Within r2SCAN+U, rhombohedral NaCuV2Cl6 [R3, #146] is found to have a calculated direct gap Eg^dir of 3.25 eV.
rhombohedral Ti5C2N3 [R-3m, #166] ((0001) plane strained biaxially by +1%) was studied in GGA-PBEsol, where its average volume per atom equals 9.7 Å³ per atom.
orthorhombic InSnSeCl [Pmn21, #31] was studied in r2SCAN meta-GGA, where its conduction-band density of states effective mass equals 0.37 mₑ, its m*e along the lightest axis equals 0.13 mₑ, its heaviest principal electron mass equals 0.50 mₑ, its vertical energy gap from the conduction band edge to the next band up equals 0.82 eV, its m*_DOS,h equals 0.52 mₑ and its hole effective mass in the lightest direction equals 0.10 mₑ.
hexagonal PtS2 [P63mc, #186] was studied in r2SCAN+rVV10, where its conduction-band density of states effective mass equals 1.16 mₑ, its m*e along the lightest axis equals 0.33 mₑ, its heaviest principal electron mass equals 0.41 mₑ, its vertical energy gap from the conduction band edge to the next band up equals 1.05 eV, its m*_DOS,h equals 8.10 mₑ and its hole effective mass in the lightest direction equals 1.76 mₑ.
Within phonons alone in PBEsol, at 300 K, orthorhombic NbW [Imma, #74] is found to have an electron MFP at 300 K of 15.9 nm.
monoclinic ScNbO4 [C2/m, #12] (temperature: 300) was studied in Boltzmann equation in PET-OMAD, on a structure that the potential relaxed and DFT didn't, where its Tr(κL)/3 at 300 K (BTE, ML interatomic potential) equals 7.94 W/m-K, its BTE-calculated κ_latt in the direction of easiest heat flow at 300 K (ML interatomic potential) equals 11.95 W/m-K, its smallest eigenvalue of κ_lat (ML potential, phonon BTE, T = 300 K) equals 5.49 W/m-K, its ratio of largest to smallest principal lattice thermal conductivity at 300 K from the phonon Boltzmann equation with a machine-learnt potential equals 2.18, its mean lattice contribution to the thermal conductivity at 300 K with all elements monoisotopic (Boltzmann equation, machine-learnt potential) equals 7.94 W/m-K and its average phonon broadening relative to mode frequency at 300 K from the BTE with a machine-learning force field equals 2.4 %.
Within a hybrid's calculation of manganese's light (HSE06 ΔSCF on r2SCAN+U's structure, scaled to measurement), ZnSO4 [Pnma] is found to have a photon energy of Mn(II) emission of 1.80 eV.
Within r2SCAN meta-GGA, tetragonal BeUN2 [P4/mmm, #123] is found to have a density of 11.00 g/cc, an energy of cohesion of 5.90 eV per atom and a density of states at the Fermi energy of 0.408 per eV per atom.
Within r2SCAN meta-GGA, Ni2Be12C3 [I4/mmm] is found to have a net magnetic moment μ of 0.00 Bohr magnetons per atom.
tetragonal CoPd8 [I4/mmm, #139] was studied in r2SCAN meta-GGA, where its max. atomic moment equals 2.36 μB, its saturation magnetization equals 0.42 T, its magnitude of the spin polarization at the Fermi level equals 48 % and its energetic preference for ferromagnetism over the lowest-lying alternative ordering equals 63 meV per magnetic atom.
Ba(BF4)2 [C2/m] was studied in r2SCAN meta-GGA, where its density equals 3.72 g/cc, its energy relative to competing phases equals -87 meV/atom and its energy of cohesion equals 5.45 eV per atom.
FeGaF6 [Imma] was studied in PBE+U, where its average volume per atom equals 17.3 Å³ per atom.